Simulation summary

compound  symmetry  system  method  remark  result  measured
chalcopyrite MgSiAs2  I-42d  -  hybrid DFT (HSE06)  -  theoretical least direct gap 1.82 eV; theoretical band gap with spin-orbit coupling 1.77 eV; density 3.59 g/cm³; energy above competing phases -13 meV/atom  band gap = 1.83 eV, optical gap = 1.83 eV (at an unstated temperature)
orthorhombic Mg<sub>2</sub>TaN<sub>3</sub>  Cmc2<sub>1</sub>, No. 36  (110) surface, terminated by MgN over MgTaN, from the bulk band edges  hybrid DFT (HSE06)  -  surface electron affinity 1.4 eV  -
CsHS6  P-1  -  r²SCAN+rVV10  -  energy above hull 0.0 meV/atom; cohesive energy 3.08 eV/atom; density 2.77 g/cm³  -
rhombohedral antimony sulfide  R-3m, No. 166  -  r²SCAN + SOC  The undoped crystal's own electrons and holes change the coefficient by 10 μV/K or more up to 10¹⁸ per cm³ at 600 K and up to 10¹⁹ at 900 K, and the second set's often at heavier doping and lower temperature too. Those values hang on the gap, and on giving electrons and holes the same relaxation time. r2SCAN usually makes a gap too narrow. HSE06 gives these bands a gap of 0.70 eV  undoped conductivity over relaxation time (a, 300 K) 0.00019 ×10¹⁸ per Ω m s; undoped conductivity over relaxation time (a, 600 K) 0.072 ×10¹⁸ per Ω m s; undoped conductivity over relaxation time (a, 900 K) 0.69 ×10¹⁸ per Ω m s; undoped conductivity over relaxation time (c, 300 K) 6.9e-05 ×10¹⁸ per Ω m s; undoped conductivity over relaxation time (c, 600 K) 0.023 ×10¹⁸ per Ω m s; undoped conductivity over relaxation time (c, 900 K) 0.21 ×10¹⁸ per Ω m s  -
trigonal BiSnTe  P-3m1, No. 164  -  r²SCAN+rVV10  -  volume 34 Å³/atom  -
orthorhombic La<sub>2</sub>Pt<sub>5</sub>Al<sub>3</sub>  Ibam, No. 72  -  DFT (r2SCAN)  -  interband ε2 (3 eV) 11; interband ε2 (5 eV) 8.0  -
orthorhombic ZrAgZnSn  Pmmm, No. 47  -  DFT (r2SCAN)  -  plasma frequency 4.76 eV; rms Fermi velocity 7.13 ×10⁵ m/s; resistivity times mean free path 16.3 ×10⁻¹⁶ Ω m²; lowest plasma frequency 4.08 eV; highest plasma frequency 5.27 eV; resistivity times mean free path along best axis 13.1 ×10⁻¹⁶ Ω m²  -
orthorhombic ZnInAlO<sub>4</sub>  Cmcm, No. 63  Al vacancy, at the allowed chemical potentials that minimize its formation energy  r²SCAN with HSE06 band edges  -  formation energy with Fermi level at valence band top (charge +3) 3.25 eV; formation energy with Fermi level at valence band top (charge +1) 3.61 eV; formation energy with Fermi level at valence band top (charge -3) 8.80 eV  -
LiZnTiVN4  Pc  -  r²SCAN with the gap of HSE06, with independent particles  -  film's extinction coefficient k at 248 nm 1.36; film's refractive index n at 248 nm 2.70  -
monoclinic KAg<sub>3</sub>Te<sub>2</sub>  C2/m, No. 12  -  r²SCAN+rVV10  -  electron mass (at 6° from the normal to the ab plane) 0.11 m_e; electron mass (at 6° from a) 0.23 m_e; electron mass (along b) 0.25 m_e  -
La2Pt4In5  Fmmm  -  DFT (r2SCAN)  -  permittivity at 633 nm (ε1) -2.0; permittivity at 633 nm (ε2) 18  -
monoclinic K<sub>3</sub>La<sub>2</sub>SmTe<sub>6</sub>  C2/m, No. 12  -  r²SCAN+rVV10  4f levels left out  theoretical least direct gap 2.17 eV; theoretical band gap with spin-orbit coupling 1.53 eV; theoretical least direct gap with spin-orbit coupling 2.05 eV  -